DFT results

crystal, symmetry, case, experiment, theory, V/N [Å3/atom]
tetragonal CuPd2Fe, I4/mmm, -, -, PBE, 13.8
monoclinic HgYNaS3, P2_1/m, -, -, r2SCAN+rVV10, 23.1
orthorhombic TiLi2K2Se4, C222, -, -, r2SCAN, 26.0
rhombohedral CrGaO3, R3c, -, -, r2SCAN+U+rVV10, 9.7
rhombohedral PbLi8O6, R-3, -, volume = 9.24 Å³/atom (diffraction), PET-MAD-S 1.6 (machine-learned potential), 9.2
orthorhombic Cd3O2S, Cmc2_1, -, -, HSE06, 18.8
face-centered cubic Au, -, at 4.5 gigapascals, Au (Fm-3m) at ambient pressure: volume = 16.96 Å³/atom (diffraction), PBEsol, 16.6
rhombohedral MgGeN2, R3m, "(0001) biaxial strain, ε = -1.2%", -, PBE, 12.2
orthorhombic MnRe2B3, Cmcm, -, -, PBE, 9.6
Be2AsI, P3m1, -, -, PET-OMat-S+D3(BJ) (machine-learned potential), 20.8
cubic BAs, -, "(001) biaxial strain, ε = -3%", unstrained BAs (F-43m): volume = 13.63 Å³/atom (diffraction), PBE, 13.3
tetragonal Bi2YbTe4, I4_1/amd, -, -, r2SCAN, 34.8